C24H46Cl2P2Pt in #2 by r²SCAN+rVV10 => formation energy -0.20 eV per atom
SrLaAgSSe2 in Cmcm by r²SCAN => min. optical phonon freq. at Γ (imag. as negative) 49.01 cm^-1
Ca5As3F in #140, holes by HSE06 + spin-orbit coupling => max. power factor/τ (Seebeck magnitude ≥ 100 μV/K, T = 300 K) 3.6 ×10¹⁰ W/(m K² s)
ZnAlON in #26 by a photodiode's simulation (drift-diffusion, with HSE06's gap and AMSET on r²SCAN's bands) (remark: for evenly absorbed light, since the calculation absorbs none) => photodetector bandwidth 2.91 GHz, saturation current density J_sat 424.6 A/cm²
(Zr0.75Ta0.25)2Si in #140, random alloy by r²SCAN => alloy mixing energy E_mix 16.8 meV/atom, enthalpic interaction parameter 0.134 eV per shared site, mass density 7.69 g/cm³, volume in excess of the Vegard's law prediction -0.6 %
Cu2MgF6 in #58 by r²SCAN => elastic modulus c11 60.7 GPa, elastic modulus c12 31.1 GPa, elastic modulus c13 53.9 GPa, elastic modulus c22 96.7 GPa, elastic modulus c23 41.7 GPa, elastic modulus c33 178 GPa
LiGaSe2 in #156 by MS-PBEl => mean atomic volume 24.1 Å^3/atom; vs expt.: LiGaSe2 (Pna21): volume 22.98 Å³/atom (diffraction)
C14H8AgN3O3 in #2 by r²SCAN+rVV10 => elastic modulus c24 2.0 GPa, elastic modulus c25 0.7 GPa, elastic modulus c26 3.9 GPa, elastic modulus c34 -2.4 GPa, elastic modulus c35 -7.8 GPa, elastic modulus c36 -1.6 GPa
Ti4TaAl5 in #123 by r²SCAN+SOC => density of states within about 0.2 eV of the Fermi energy 0.714 states/eV per atom
Sn2GeZnO4 in #6 by HSE => calculated band gap Eg 0.85 eV
Ba3YbInS6 in #167 by r²SCAN+rVV10 => E above hull 0.0 meV/atom, cohesive energy of the solid 4.78 eV per atom, mass density 5.13 g/cm³, ΔHf (incl. SOC) -2.061 eV per atom
RbIn5S8 in C2/m, S vacancy, site 4i at 0.33 0 0.02, in the growth that favours it most by r²SCAN with HSE06 band edges => energy of formation for net charge +2 with the electron chemical potential at the VBM -2.25 eV, energy of formation for net charge 0 with the electron chemical potential at the VBM 1.60 eV
Ba2Pt6SnSb in #12 by r²SCAN => ρλ product along the least favorable axis 45.9 ×10⁻¹⁶ Ω m²
C2H4B2O2 in #15, neutral boron vacancy (V_B), B-rich by r²SCAN+rVV10 => formation energy 1.15 eV
Nb3O7F in #65 by r²SCAN => c-axis electron effective mass 0.26 mₑ, electron effective mass me* along the a direction 0.92 mₑ, me* along b 1.1 mₑ
tetragonal VIr by r²SCAN => absolute local spin moment on V including SOC 0.67 μ_B
InGa6P7 in #119, on the lattice of InGa6As7 by GW (G₀W₀@r²SCAN) => calculated Eg (direct) 1.534 eV
RbEuGeS4 in #4 by r²SCAN+rVV10 => total magnetic moment per atom 0.86 μB per atom
Y3AgIn3Ge2 in #189 by r²SCAN => plasma energy 3.28 eV, Fermi-surface rms average of vF 4.79 ×10⁵ m/s, figure of merit ρ0λ 23.0 ×10⁻¹⁶ Ω m², smallest principal plasma frequency 3.11 eV, ħω_p (max) 3.37 eV, product of bulk resistivity and mean free path (ρ0λ) along the optimal axis 21.7 ×10⁻¹⁶ Ω m²
FeCuSb6 in #12 by r²SCAN => closest Fe–Sb contact distance 2.52 Å, closest Cu–Sb contact distance 2.62 Å
rock salt HfC, +2% biaxial strain in the (111) plane by HSE => density of states within about 0.2 eV of the Fermi energy 0.102 states/eV per atom, total energy per atom referenced to zero strain 16.95 meV/atom, mean in-plane stress σ∥ (positive = tensile) 10.66 GPa
Fe2Co2Ni2GaAl in #115 by r²SCAN => magnetisation μ0M 1.33 T, spin polarization at EF -38 %
amorphous As16Se52Te32 by r²SCAN with HSE06's shift (remark: a learned potential made the glass) => refractive index n at λ = 1550 nm 3.648
Pb(111)/TiN(001) by r²SCAN+rVV10 => ideal work of separation 0.94 J/m2, adhesion work (no more than twice the surface energy of the metal) 0.93 J/m2, equilibrium contact angle 0 deg